Simulation summary

r2SCAN+rVV10 run on wurtzite ZnS (P63mc, #186) finished: volume = 19 Å³/atom [experimental value: volume 19.81 Å³/atom (diffraction)]